Br3Cl3Cs2Pb2 in P-4m2; rSCAN; theoretical lowest direct bandgap: 2.010 eV; vs lab value: CsPbBr1.5Cl1.5 (alloy, Pnma): band gap 2.6 eV (diffuse reflectance)
wurtzite ZnO in P63mc; DFT-PBEsol; theoretical lowest direct bandgap: 0.722 eV; vs lab value: band gap 3.2 eV (bulk)
cristobalite-type BAsO4 in I-4, +0.5% biaxial strain in the (001) plane; DFT-HSE06; theoretical lowest direct bandgap: 7.145 eV
cubic LaO3Sc; DFT (LDA); theoretical lowest direct bandgap: 2.595 eV; vs lab value: LaO3Sc (Pnma): band gap 6.0 eV (onset of optical conductivity)
Al2AsSb in P-4m2, P = 3 GPa; PBE0; theoretical lowest direct bandgap: 1.965 eV
α-Li2O, biaxially strained by +2.4% in the (111) plane, cell otherwise fixed; DFT-r2SCAN (remark: doubtful: the cell isn't fully relaxed); theoretical lowest direct bandgap: 5.958 eV
β-cristobalite SiO2 in I-42d, at 4 GPa; HSE06@PBE; theoretical lowest direct bandgap: 8.227 eV; vs lab value: SiO2 (P42/mnm) at ambient pressure: optical gap 8.75 eV (single crystal, 290 K, optical absorption threshold)
MoTe2, 2D sheet, bilayer, 0° twist, Te atop Te; rev-vdW-DF2; theoretical lowest direct bandgap: 1.107 eV
geikielite (MgTiO3) in R-3; mBJ; theoretical lowest direct bandgap: 4.616 eV; vs lab value: band gap 3.7 eV (geikielite)
AlB2N3 in I-4m2, -1% (100) biaxial strain; GLLB-SC; theoretical lowest direct bandgap: 5.626 eV
antifluorite K2Te, -1% (001) biaxial strain; GW (G0W0@PBEsol); theoretical lowest direct bandgap: 3.741 eV
SeSr in Fm-3m, shear strain of +3.6% between the [001] and [110] directions; HSE06@PBE; theoretical lowest direct bandgap: 3.570 eV; vs lab value: unstrained SeSr (Fm-3m): smallest direct gap 4.47 eV (single crystal, optical spectra)
Al2CaO6Zr in R32; DFT-r2SCAN; theoretical lowest direct bandgap: 4.200 eV
rocksalt BaS in Fm-3m, +1% (001) biaxial strain; DFT-HSE06; theoretical lowest direct bandgap: 3.238 eV; vs lab value: unstrained BaS (NaCl type, Fm-3m): smallest direct gap 3.94 eV (single crystal, 2 K, direct gap at X point)
GaN2Sc in P3m1; DFT-PBEsol; theoretical lowest direct bandgap: 2.281 eV
AlAsIn2P2 in I-4m2, keeping the In2GaP2As lattice; DFT-PBEsol; theoretical lowest direct bandgap: 0.849 eV
BeCdSSe in P3m1, -0.75% (0001) biaxial strain; GW (G0W0@PBE); theoretical lowest direct bandgap: 1.953 eV
N5Sc3Y2 in C2/m; DFT-r2SCAN; theoretical lowest direct bandgap: 1.085 eV
Cl3Sc in Pm-3m; HSE03; theoretical lowest direct bandgap: 4.420 eV
marcasite-type FeSe2 in Pnnm, P = 6 GPa; DFT-HSE06; theoretical lowest direct bandgap: 2.109 eV
MgCd2ZnS4 in P3m1, +2% uniaxial strain along [1-100], other dimensions held; mBJ; theoretical lowest direct bandgap: 2.920 eV
Ba2CuO2I in R-3m; DFT-HSE06; theoretical lowest direct bandgap: 3.759 eV
AlBN2 in P-4m2; MS2; theoretical lowest direct bandgap: 3.469 eV
zincblende CdSe, -1% (001) biaxial strain; DFT-PBEsol; theoretical lowest direct bandgap: 0.464 eV; vs lab value: unstrained CdSe (zincblende, F-43m): band gap 1.7 eV (300 K)
cubic BAs in F-43m; PBE0; theoretical lowest direct bandgap: 4.868 eV; vs lab value: smallest direct gap 4.12 eV (298 K, ellipsometry)
Ba3ZrTi2O9 in P4/mmm; DFT-HSE06; theoretical lowest direct bandgap: 3.270 eV
O4SiSn in Cmmm; PBE0@PBE; theoretical lowest direct bandgap: 4.449 eV
Ba3S5Sn in I4/mcm, +2% (001) biaxial strain; HSE06@PBE; theoretical lowest direct bandgap: 2.719 eV
GePt2SiTi2 in P-4m2, shear strain of +6.75% between the [001] and [110] directions; WC; theoretical lowest direct bandgap: 0.613 eV
ScBN2 in R3m, at 1.5 GPa; GLLB-SC; theoretical lowest direct bandgap: 4.617 eV
BrKS3 in R3m; HSE06@PBE; theoretical lowest direct bandgap: 2.976 eV
3R-MoSSe; DFT-HSE06; theoretical lowest direct bandgap: 2.033 eV